Calculated properties

Compound	Space group	Theory	Constant-volume heat capacity at 50 K [J/(mol K)]	Constant-volume heat capacity at 100 K [J/(mol K)]	Constant-volume heat capacity at 200 K [J/(mol K)]	Constant-volume heat capacity at 298 K [J/(mol K)]	Constant-volume heat capacity at 600 K [J/(mol K)]	Constant-volume heat capacity at 1000 K [J/(mol K)]	measured
GaPdY	Pnma	DFT-r2SCAN	29.7	55.8	69.3	72.3	74.1	74.7	-
CuMn2(PO4)2	P-1	r²SCAN+U	34	95	173	220	285	308	-
AsO6SbSr	P312	DFT-r2SCAN	25.2	63.0	123.3	162.0	204.3	216.9	-
MnS2Sc2Se2	Cm	DFT-r2SCAN	40.6	101.5	148.4	161.7	171.5	173.6	-
BaZn2As2	Fddd	r²SCAN+rVV10	52.0	92.5	114.5	120.0	123.5	124.5	-
Cl3O6Pr3U	P6_3/m	DFT-r2SCAN	68	151	239	277	311	318	-
BaZnOS (barium zinc oxysulfide)	Cmcm	DFT-r2SCAN	26.8	56.8	81.6	90.0	97.2	98.8	-
Ba3CaMo2O9	C2	r²SCAN+U	74	159	260	306	352	366	-
BaDy2O5Pd	P4/mbm	DFT-r2SCAN	43.2	100.8	160.2	187.2	213.3	220.5	-
AlAs3In2	I-4m2	r²SCAN+rVV10	46.8	90.6	127.8	139.2	147.0	148.8	-
Cl8Mn3Tl2	C2/m	r²SCAN+U+rVV10	133	231	294	309	321	322	-
MgGaAlTe4	I-4	r²SCAN+rVV10	70.7	116.9	154.0	164.5	172.2	173.6	-
AlCoRuTi	F-43m	DFT-r2SCAN	8.4	39.2	75.2	87.6	96.4	98.4	-
tiemannite (mercury(II) selenide) (HgSe)	-	r²SCAN+rVV10	27.0	40.2	47.0	48.6	49.6	49.8	heat capacity = 49.8 J/(mol K) (300 K)
BaMg5Sb4	P-3m1	r²SCAN+rVV10	94	172	223	237	246	248	-
P2PdRb2	Cmcm	r²SCAN+rVV10	56.5	87.0	109.5	117.0	122.5	124.0	-
Ag3P11	Cm	DFT-r2SCAN	78	155	256	300	335	344	-
Al(IO3)3 (aluminium iodate)	P6_3	DFT-r2SCAN	48	110	192	240	296	313	-
AlF6GaV	P312	r²SCAN+U	45.9	89.1	153.0	184.5	212.4	220.5	-
Li2PtH6 (lithium hexahydridoplatinate(IV))	Fm-3m	DFT-r2SCAN	26.1	60.3	91.8	114.3	160.2	190.8	-
As2BaSr2	P-3m1	r²SCAN+rVV10	63.0	101.0	118.0	121.5	124.0	124.5	-
tetragonal terbium(III) phosphate (TbPO4)	-	DFT-r2SCAN	13.8	40.8	77.4	99.0	130.2	141.6	heat capacity = 105.3 J/(mol K) (298.15 K, fit to adiabatic calorimetry)
AgFeO7V2	P-1	r²SCAN+U	45	101	172	207	251	265	-
Zn2SiTe4	I-42m	r²SCAN+rVV10	73.5	121.8	155.4	165.2	172.2	173.6	-
triclinic dimagnesium diborate (Mg2B2O5)	-	DFT-r2SCAN	8.1	40.5	99.0	135.0	187.2	207.9	-
CaSn2SrTe4	P2/m	r²SCAN+rVV10	116.8	170.4	191.2	196.0	198.4	199.2	-
Ba2GeS4	Pnma	r²SCAN+rVV10	65.8	112.0	148.4	161.0	170.8	172.9	-
B2Ba2CaO6	C2/m	DFT-r2SCAN	43	100	160	191	240	260	-
β-molybdic anhydride (MoO3)	P2_1/c	DFT-r2SCAN	10.8	30.4	57.6	72.0	90.0	96.0	MoO3 (Pnma): heat capacity = 78.3 J/(mol K) (298 K)
monoclinic sodium hexafluorovanadate(III) (Na3VF6)	-	r²SCAN+U	43	112	187	216	240	246	-
YPdAs	Pnma	DFT-r2SCAN	27.3	53.7	68.4	71.7	74.1	74.4	-
BaFPZn	P4/nmm	DFT-r2SCAN	28.4	60.8	86.0	93.2	98.0	99.2	-